DFT results

tetragonal Mn₅SeTe₄ (space group I4̄m2), no spin | DFT-LDA | electronic DOS in a window of about ±0.4 eV centered on the Fermi energy 1.879 states/eV per atom
tetragonal TiTa₂Mn₃ (space group P4/mmm) | GAM | electronic DOS in a window of about ±0.4 eV centered on the Fermi energy 0.662 states/eV per atom | spin polarization around the Fermi energy -36.06 % | highest spin magnetic moment among all atomic sites 0.620 μB
cubic ZrC₁₂ (space group Fm3̄m), on the lattice of ZrB12 | DFT-LDA | electronic DOS in a window of about ±0.4 eV centered on the Fermi energy 0.508 states/eV per atom
L21 TiCu₂Al, point defect Hf(Ti), 1 in 8 | WC | electronic DOS in a window of about ±0.4 eV centered on the Fermi energy 0.448 states/eV per atom
HfZr5C5 (space group P-1), neutral Zr vacancy (site 3 of 3), 33-atom cell | r²SCAN-L | electronic DOS in a window of about ±0.4 eV centered on the Fermi energy 0.292 states/eV per atom
monoclinic Cd₃Ga₃Bi₃SeS₂ (space group Cm) | r²SCAN | electronic DOS in a window of about ±0.4 eV centered on the Fermi energy 0.045 states/eV per atom
tetragonal Ta₂Ru₃Co₃ (space group P4mm), point defect Ni(Co) (next to 4 Co, 4 Ru and 4 Ta), 1 in 12 | r²SCAN | electronic DOS in a window of about ±0.4 eV centered on the Fermi energy 0.997 states/eV per atom
monoclinic V₃SnO₈ (space group P2), point defect Bi(V) (site 2 of 3), 1 in 6 | r²SCAN | electronic DOS in a window of about ±0.4 eV centered on the Fermi energy 0.175 states/eV per atom | spin polarization around the Fermi energy 88.21 % | cell spin magnetic moment 4 μB | highest spin magnetic moment among all atomic sites 1.438 μB
hexagonal CaPd₄Ga₆ (space group P6̄m2), point defect Au(Pd) (9-fold site), 1 in 12 | GGA-PBEsol | electronic DOS in a window of about ±0.4 eV centered on the Fermi energy 0.347 states/eV per atom
cubic IrCu₇ (space group Fm3̄m), point defect Cᵢ×, 32-atom cell | SOGGA | electronic DOS in a window of about ±0.4 eV centered on the Fermi energy 0.388 states/eV per atom
Ti6Ir7Al16 (space group Fm-3m), Hg substituting for Al (13-fold site), 1 in 16 | HSE | electronic DOS in a window of about ±0.4 eV centered on the Fermi energy 0.433 states/eV per atom
monoclinic Sn₂P₃O₁₀ (space group Cm) | BEEF-vdW (remark: doubtful: the average over energy may be far from the value at the Fermi level itself, and can even change the other way) | electronic DOS in a window of about ±0.4 eV centered on the Fermi energy 0.231 states/eV per atom
tetragonal Pt₂Pd (space group I4/mmm) | SCAN+rVV10 | electronic DOS in a window of about ±0.4 eV centered on the Fermi energy 1.459 states/eV per atom
orthorhombic TiAg₂Au (space group Fmmm) | DFT-LDA | electronic DOS in a window of about ±0.4 eV centered on the Fermi energy 1.172 states/eV per atom | highest spin magnetic moment among all atomic sites 0.001 μB | spin polarization around the Fermi energy 20.32 %
Mg5Zn3 (space group P63/mcm), Sn substituting for Mg (8-fold site), 1 in 20 | HISS | electronic DOS in a window of about ±0.4 eV centered on the Fermi energy 0.298 states/eV per atom
trigonal Si₁₁C (space group P3m1), point defect As(Si) (site 4 of 11), 9.09% As | vdW-DF-cx | electronic DOS in a window of about ±0.4 eV centered on the Fermi energy 0.273 states/eV per atom
Bi2CuO4 (space group P4/ncc) | GGA-PBEsol (remark: not the ground state; doubtful: the moment doesn't fit the electron count, so bands are partly filled on this k-mesh) | electronic DOS in a window of about ±0.4 eV centered on the Fermi energy 0.167 states/eV per atom | spin polarization around the Fermi energy 46.69 % | highest spin magnetic moment among all atomic sites 0.530 μB; vs experiment: ordered moment 0.85 μB (for Cu, by neutron diffraction)
rhombohedral LaScAu₄In₂ (space group R3̄m), point defect Pd(Au) (14-fold site), 1 in 16 | GGA-PBEsol | electronic DOS in a window of about ±0.4 eV centered on the Fermi energy 0.461 states/eV per atom
hexagonal ScMnPb (space group P6₃/mmc) | GGA-PBEsol | electronic DOS in a window of about ±0.4 eV centered on the Fermi energy 0.876 states/eV per atom | spin polarization around the Fermi energy -48.10 % | shear modulus (VRH average) 43.05 GPa | isotropic Young's modulus in the Voigt–Reuss–Hill (VRH) scheme 110.0 GPa | single-crystal elastic constant C11 158.2 GPa | single-crystal elastic constant C12 92.39 GPa
CuAu-I-type IrMn, +0.75% uniaxial strain along [001] | r²SCAN | electronic DOS in a window of about ±0.4 eV centered on the Fermi energy 1.118 states/eV per atom | highest zone-center phonon frequency of the computed cell 244.9 cm⁻¹ | highest spin magnetic moment among all atomic sites 3.450 μB | E(ε) − E(0) 0.470 meV per atom | stress along the uniaxial loading direction (positive for tension) 1.144 GPa
TiCoNiAl (space group P42/mmc) | MVS | electronic DOS in a window of about ±0.4 eV centered on the Fermi energy 0.771 states/eV per atom
Hf6RuAl2 (space group P-62m), neutral Ru-on-Al antisite, 27-atom cell | HSE | electronic DOS in a window of about ±0.4 eV centered on the Fermi energy 0.725 states/eV per atom
monoclinic La₅In₃ (space group C2/c), point defect Vac(In)× (next to 2 In and 8 La), 32-atom cell | GGA-PBEsol | electronic DOS in a window of about ±0.4 eV centered on the Fermi energy 1.255 states/eV per atom
monoclinic Pt₂AgAuGa₄ (space group Pm) | GGA-PBEsol | electronic DOS in a window of about ±0.4 eV centered on the Fermi energy 0.269 states/eV per atom | highest zone-center phonon frequency of the computed cell 225.9 cm⁻¹ | enthalpy of mixing ΔH_mix from the Pmc21 end members PtAuGa₂ and PtAgGa₂ -2.957 meV per atom